Calculated properties

Within r²SCAN, Sr6Rh2Ag in P-31m is found to have a rhodium 4d occupation number per atom of 9.2, a mean energy of the filled rhodium 4d states measured from the Fermi level of -1.49 eV, a silver 4d occupation number per atom of 9.9 and a mean energy of the filled silver 4d states measured from the Fermi level of -4.99 eV.
Within r²SCAN, CuAgZr₄ in #123 is found to have an electronic density of states near the Fermi level (within about 0.2 eV) of 0.590 states/eV per atom.
B2AsP in P-4m2 (2 + 2 superlattice) was studied in CHGNet 0.3.0 (machine-learned potential), where its atomic volume equals 13 Å^3/atom.
Au₅Cu₃ in #38 was studied in PBEsol, where its electronic density of states near the Fermi level (within about 0.4 eV) equals 0.297 states/eV per atom and its ΔH_mix from the P63/mmc end members Cu and Au equals -27.44 meV per atom.
Within r2SCAN+SOC, Ba3Sr3As4P2 in P-62m (remark: The undoped crystal's own electrons and holes change the coefficient by 10 μV/K or more up to 10¹⁸ per cm³ at 600 K and up to 10¹⁹ at 900 K, and the second set's often at heavier doping and lower temperature too. Those values, of which some even have their sign reversed, hang on the gap, and on giving electrons and holes the same relaxation time. r2SCAN usually makes a gap too narrow. HSE06 gives these bands a gap of 0.87 eV) is found to have a Sa (undoped, 300 K) of 110 μV K⁻¹, a Sa (undoped, 600 K) of 78 μV K⁻¹, a Sa (undoped, 900 K) of 43 μV K⁻¹, an undoped c-axis Seebeck coefficient at 300 K of -627 μV K⁻¹, an undoped c-axis Seebeck coefficient at 600 K of -404 μV K⁻¹ and an undoped c-axis Seebeck coefficient at 900 K of -351 μV K⁻¹.
Cu3Au4Al2 in C2/m was studied in r²SCAN, where its unscreened free-carrier plasma energy ħω_p equals 7.04 eV, its smallest principal Drude plasma energy ħω_p equals 6.66 eV, its plasmonic FOM (−Re ε/Im ε) at 633 nm equals 1.3, its absorptance averaged over the solar spectrum in the opaque limit equals 23 %, its daylight transmittance of a 10 nm film equals 34 % and its width of the photon-energy range with hyperbolic dispersion equals 0.00 eV.
Within r2SCAN+U, MnMgLa₂Sr₂O₈ in #12 is found to have a largest local spin moment inside an integration sphere of 2.51 μB.
BiSrO₃ in #12 was studied in r²SCAN, where its atomic volume equals 16 Å^3/atom. Measurements on BiSrO3 (P21/c) find a volume of 15.38 Å³/atom (diffraction).
Within HSE06, the (010) surface of K2CoCl4 in P21/c (ending in Cl over KCl, from the bulk band edges) is found to have a surface ionization energy of 7.6 eV.
HgCuRb₂Br₅ in #36 was studied in r2SCAN+rVV10, where its ⟨q_Bader⟩(Rb) equals 0.84 e, its ⟨q_Bader⟩(Cu) equals 0.53 e, its ⟨q_Bader⟩(Hg) equals 0.75 e and its ⟨q_Bader⟩(Br) equals -0.59 e.
Ga3AlSb3As in Pm was studied in MACE-MPA-0 (machine-learned potential), where its aggregate compressional wave velocity VP equals 4.164 km s⁻¹, its transverse acoustic velocity vT in polycrystalline form equals 2.302 km s⁻¹ and its elastic Debye temperature θD equals 250.6 K.
Within r2SCAN+U shifted to the HSE06 gap, MgFeSi2O6 in C2/c is found to have a refractive index nb at 589 nm of 1.70, a principal index of refraction at λ = 589 nm with vibration direction 23° from c of 1.70 and a principal refractive index at 589 nm (45° from a) of 1.71. In the lab, MgFeSi2O6 (phase not stated) shows a refractive index of 1.7089 (at 589 nm, middle principal value).